Simulation summary

Zr2InAl (P4/mmm), +0.5% biaxial strain in the (100) plane
functional: HISS
mean atomic volume: 20.6 Å3/atom

PbGe4 (R-3m)
functional: PET-OMAD-S (machine-learned potential)
mean atomic volume: 25.6 Å3/atom

sulfurous dichloride (P21/c), at 2 GPa
functional: HSE06+D3
mean atomic volume: 21.3 Å3/atom

BaS6 (C2/c)
functional: r²SCAN
mean atomic volume: 27.8 Å3/atom

CuBSSe (Cc)
functional: r²SCAN
mean atomic volume: 15.4 Å3/atom

Ag2InGaO4 (P-3m1)
functional: r²SCAN
mean atomic volume: 13.4 Å3/atom

YZrZn2 (P4/mmm)
functional: r²SCAN
mean atomic volume: 20.3 Å3/atom

NbCu7 (Fm-3m)
functional: TM
mean atomic volume: 12.4 Å3/atom

HfZrZnAl (I-4m2)
functional: r²SCAN
mean atomic volume: 18.5 Å3/atom

K3Li(SeO4)2 (P-3m1)
functional: r²SCAN
mean atomic volume: 14.9 Å3/atom

Hf4Ti2RhIr5Bi2Sb4 (P21/m)
functional: r²SCAN
mean atomic volume: 19.8 Å3/atom

HfTaB2N (R3m)
functional: r²SCAN
mean atomic volume: 10.1 Å3/atom

Rh6PtZn (C2/m)
functional: r²SCAN
mean atomic volume: 13.9 Å3/atom

Sr2CaO3 (P-3m1)
functional: rigid-ion Morse (force field)
mean atomic volume: 15.8 Å3/atom

VBrF (C2/m)
functional: r2SCAN+U+rVV10
mean atomic volume: 19.4 Å3/atom

L12 UIr3
functional: PBEsol
mean atomic volume: 16.0 Å3/atom
measured: volume = 16.45 Å³/atom (diffraction)

MgAu4In (Cmmm)
functional: r²SCAN
mean atomic volume: 18.3 Å3/atom

Hf3Cu4Si2 (P-62m)
functional: PBEsol
mean atomic volume: 14.7 Å3/atom

CdHg2Zn2S5 (R3m), at 4 GPa
functional: HSE06
mean atomic volume: 22.1 Å3/atom

CaAlF6 (Fm-3m)
functional: PET-MAD-S 1.6 (machine-learned potential)
mean atomic volume: 16.5 Å3/atom

LuScInF7 (Amm2)
functional: r²SCAN
mean atomic volume: 15.3 Å3/atom

Zr3TaC4 (Cmmm)
functional: r²SCAN
mean atomic volume: 12.5 Å3/atom

C15H13ClI2N2O3 (P-1)
functional: r2SCAN+rVV10
mean atomic volume: 11.6 Å3/atom

K3RuH7 (Fmm2)
functional: r²SCAN
mean atomic volume: 13.6 Å3/atom